Computed values

Within DFT (r2SCAN), Ca3Ga2N4 (C2/c) is found to have a strongest Raman line of 576 cm-1, a strongest Raman line percent of area of 20, a strongest Raman line efficiency of 110 ×10⁻⁹ per cm per sr, a total Raman efficiency of 560 ×10⁻⁹ per cm per sr and a mean electronic permittivity of 5.68. Within r2SCAN+rVV10, Cd2ZnAsI3 (Pm) is found to have an energy above hull of 33 meV/atom, a cohesive energy of 2.17 eV/atom, a density of 5.02 g/cm³ and a formation energy with spin-orbit coupling of -0.481 eV/atom. Within r2SCAN+rVV10, LiRhO2(0001) on a rhombohedral Al2O3(01-12) substrate is found to have a work of separation of 1.10 J/m², a shortest distance across of 1.81 Å and an interface dipole of -2.48 eV. HfCoCuSn (F-43m) was studied in DFT (r2SCAN), where its energy above hull equals 110 meV/atom, its cohesive energy equals 4.77 eV/atom, its density equals 11.31 g/cm³ and its formation energy with spin-orbit coupling equals -0.213 eV/atom. Within r2SCAN shifted to the HSE06 gap, beta-CuGaO2 is found to have a refractive index at 589 nm (along a) of 2.49, a refractive index at 589 nm (along b) of 2.24 and a refractive index at 589 nm (along c) of 2.64. A neutral Ti vacancy (VTi) (6-fold site) in Ti3AlN2 MAX phase (48-atom supercell) was studied in vdW-DF2, where its density of states within about 0.4 eV of the Fermi level equals 0.474 states/eV per atom. Within B3LYP, a neutral In vacancy in InGaAl2N4 (Amm2) (32-atom cell) (remark: doubtful) is found to have a theoretical widest gap near the Fermi level of 1.165 eV. Within r2SCAN+rVV10, BaCdPoO (P6_3mc) is found to have a mean Bader charge (Ba) of 1.49 e, a mean Bader charge (Cd) of 0.62 e, a mean Bader charge (Po) of -0.76 e and a mean Bader charge (O) of -1.35 e. CoGe4 (I4/mmm) was studied in DFT (r2SCAN), where its states at the Fermi level per eV per atom of its element (Co 3d) equals 0.75, its states at the Fermi level per eV per atom of its element (Ge 4s) equals 0.072 and its states at the Fermi level per eV per atom of its element (Ge 4p) equals 0.18. Conduction electrons in Ba3Lu4O9 (R32) was studied in HSE06 + spin-orbit coupling, where its highest power factor over relaxation time (with a coefficient of at least 100 microvolt per K, 300 K) equals 9.9 ×10¹⁰ W/(m K² s). Na5Y4Si4O16F (I-4) was studied in DFT (r2SCAN), where its strongest infrared line equals 931 cm-1, its strongest infrared line's intensity equals 3309 km/mol, its total infrared intensity equals 18148 km/mol and its highest polar longitudinal frequency equals 1037 cm-1. Within DFT-LDA, Co2Ge (P-62m) is found to have a density of states within about 0.2 eV of the Fermi level of 1.522 states/eV per atom, a spin polarisation near the Fermi level of -60.59 % and a largest spin moment on one atom of 0.926 μB. Within EAM (force field), Co2Pt2Ni7 (C2/m) is found to have a lowest optical phonon at the zone centre (negative if imaginary) of 76.37 cm⁻¹. Li3IO4 (Pmn2_1) was studied in DFT (r2SCAN), where its electron density of states mass equals 3.1 m_e, its effective density of conduction states at 300 K equals 1.3e+20 per cm³, its distance to the next conduction band equals 0.00 eV, its hole mass equals 5.0 m_e, its hole density of states mass equals 9.3 m_e and its effective density of valence states at 300 K equals 7.1e+20 per cm³. Within hybrid DFT (HSE06), Y3CuSnS7 (P6_3) is found to have a theoretical least direct gap of 2.55 eV, a theoretical band gap with spin-orbit coupling of 2.55 eV and a theoretical least direct gap with spin-orbit coupling of 2.55 eV. Sc5Ni2Pt (I4/mcm) was studied in DFT (r2SCAN), where its interband ε2 (3 eV) equals 13 and its interband ε2 (5 eV) equals 8.0. Within DFT (r2SCAN), EuZnGe (P6_3/mmc) is found to have a bulk modulus of 56 GPa. Within DFT (r2SCAN), A15 Cr3Si ((111) in-plane biaxial strain of -2%) is found to have a density of states within about 0.2 eV of the Fermi level of 0.630 states/eV per atom and a mean in-plane stress, positive in tension of -11.43 GPa. Within r2SCAN + spin-orbit coupling, V6FeCo (Pm-3) is found to have an orbital moments (spins along a, Fe) of 0.026 μB. Within r2SCAN+rVV10, B1 CsH is found to have a volume of 31 Å³/atom. When it is measured, the volume is 32.40 Å³/atom (diffraction). Within hybrid DFT (HSE06), Cu3NbS4 (I-42m) is found to have a theoretical smallest direct gap of 1.476 eV. Within DFT (r2SCAN), Cr (Im-3m) (remark: The state that began with all its spins parallel has lost its moments, and lies 260 meV per spin above this order in r2SCAN, which is far less than parallel spins do in the model. So its spins don't follow the model, and none of these values can be relied on) is found to have a mean spins with what they induce (Cr) of 2.64 μB. Within DFT (r2SCAN), NASICON-type CuTi2(PO4)3 is found to have a hole mass (in the ab plane) of 38 m_e and a hole mass (along c) of 13 m_e. Na4MnTeO6 (C2) was studied in r2SCAN+U shifted to the HSE06 gap, where its theoretical onset above band gap equals 1.35 eV, its onset of direct absorption at 10 per μm equals 5.30 eV, its direct absorption at 589 nm equals 0.00 per μm and its efficiency of an ideal solar cell 0.5 μm thick by direct absorption equals 1.7 %. Pm-3m ZrRu(100) on Fd-3m Ca2Ta2O7(100) was studied in r2SCAN+rVV10 with HSE06 band edges (remark: this method failed a lab check: a barrier's change between two metals on one substrate), where its electron barrier equals 0.66 eV and its hole barrier equals 3.05 eV. Within TASK, a (11-20) thin film of CaNbB4 (film thickness ~8 Å) is found to have a work function of 3.1 eV. InI (Cmcm) (on the r2SCAN+D4 structure) was studied in DFT (r2SCAN) (remark: of the electrons alone, at long wavelengths), where its refractive index equals 2.95 and its birefringence equals 0.230. Within DFT (r2SCAN), Au5Cu4Ga2 (C2/m) is found to have a shortest distance between two atoms of 2.621 Å. Within DFT (r2SCAN), Sb substituting for Sn paired with an O vacancy (SbSn–VO) in rutile SnO2 is found to have a metastable transition level above valence band (+3/+2) of 0.69 eV and a metastable transition level above valence band (+2/+1) of 0.68 eV. Within DFT (r2SCAN), Hf2Co3Ir (R-3m) is found to have a site moments (Hf) of -0.17 μB and a site moments (Co) of 1.65 μB. Ba2ScInO6 (Fm-3m) was studied in DFT (r2SCAN), where its elastic constant (C11) equals 222 GPa, its elastic constant (C12) equals 68.5 GPa and its elastic constant (C44) equals 36.0 GPa. SrMg3Ir (P4/nmm) was studied in DFT (r2SCAN), where its states at Fermi level with spin-orbit coupling equals 0.39 per eV per atom.